First-principles data

Br₂O (dibromine oxide) (space group #141) was studied in r2SCAN+rVV10, where its Vzz(Br) equals 131.22 10²¹ V/m², its EFG asymmetry parameter η at Br equals 0.06, its pure quadrupole resonance frequency of Br-79 equals 490.0 MHz and its quadrupole coupling constant (QCC) of bromine-79 equals 979.4 MHz. Within PBEsol+D3(BJ), the (0001) face of Ti₂O₃ (titanium sesquioxide) (space group #167) (t_film = 11.5 Å) is found to have a surface energy per unit area of 2.44 J m-2. When VAl3 (I4/mmm) is measured, a = 3.777, c = 8.324 Å (powder X-ray diffraction). D022 vanadium trialuminide was studied in PBEsol, where its cell length a equals 3.739 angstrom, its length of lattice vector c equals 8.249 angstrom, its theoretical density equals 3.797 g/cm3 and its average nearest-neighbour interatomic distance equals 2.644 angstrom. Ba₂MgPoO₆ (space group #225) was studied in r2SCAN+rVV10, where its formation enthalpy equals -2.37 eV per atom. Within r2SCAN, Pb₂ScOsO₆ (space group #12) is found to have a calculated bandgap energy of 0.45 eV. In experiments on BP (F-43m), the volume is 11.77 Å³/atom (diffraction). wurtzite BP (space group P63mc) was studied in SevenNet-l3i5 (machine-learned potential), where its atomic volume equals 11.8 A^3/atom. Within LDA, CoAgGa₂ (space group #38) is found to have a density of states N(E) averaged over approximately EF ± 0.2 eV of 0.500 states/eV per atom and a Fermi-surface average of vF of 5.207 10⁵ m/s. Ge₅SiN₈ (space group #166) was studied in PBEsol, where its me* equals 0.40 m_e. Ra₂Cd₆As₅ (space group #166) was studied in r2SCAN+rVV10, where its net magnetization equals 0.00 μ_B/atom. Within GW (G0W0@PBE), Li₃As (lithium arsenide) (space group #194) is found to have a calculated bandgap energy of 1.30 eV. Within HSEsol, RbCaAs (space group #129) is found to have a formation enthalpy of -0.95 eV per atom. Within PET-OMAD-S (machine-learned potential), Hf₂TiB₆ (space group #166) is found to have an incompressibility of 232 GPa. Lu3IrAu2In3 (space group P-62m) (no spin) was studied in r2SCAN, where its atomic volume equals 21.4 A^3/atom. Cs2TlFeCl6 (space group Fm-3m) was studied in r2SCAN+rVV10, where its calculated bandgap energy equals 0.83 eV. Within r2SCAN+rVV10, Ta3NbSe2 (space group P4mm) is found to have an exfoliation energy of 34.2 meV/Å². Measurements on Bi2Te2S (R-3m) find a band gap of 0.22 eV (polycrystal, from the Seebeck coefficient against temperature). Within r2SCAN+D4, tetradymite (Bi₂Te₂S) (space group #166) is found to have a calculated bandgap energy of 0.68 eV. Within r2SCAN, LiPt₂Zn (space group #123) is found to have a formation enthalpy of -0.60 eV per atom. Within PBE, NiPt₂Zn (space group #123) is found to have a site magnetic moment (max.) of 0.62 μB, a spontaneous magnetization of 0.19 T, an absolute DOS spin polarization at EF of 7 % and an energy gain of the FM state over the most stable alternative spin configuration of 12 meV per magnetic atom. Ca3Lu(BO3)3 (space group Ama2) was studied in r2SCAN, where its formation enthalpy equals -3.17 eV per atom. A sheet of WMo₂S₃Se₃ (space group #8) (1-layer) was studied in PBE+D3(BJ), where its cleavage energy Ecl equals 0.53 J m-2. Within PBEsol, Mg₂NiAgSb₂ (space group #115) (remark: doubtful: the cell and its end members may not have kept one structure) is found to have a ΔE_mix vs. F4̄3m MgNiSb and F4̄3m MgAgSb of -3.414 meV per atom. Measurements on BiCl3 (Pna21) find a density of 4.75 g/cm³ (given as specific gravity). Within r2SCAN+D4, BiCl₃ (bismuth trichloride) (space group #62) is found to have a theoretical density of 4.92 g/cm3 and an E_compound − E_competing phases of -259 meV per atom. fluorite cerium dioxide ((001) plane strained biaxially by -1.5%) was studied in PBEsol, where its lowest zone-center optical phonon frequency (negative if imaginary) equals 295.5 1/cm. RhSCl (space group #186) was studied in mBJ, where its calculated TB-mBJ bandgap equals 1.94 eV.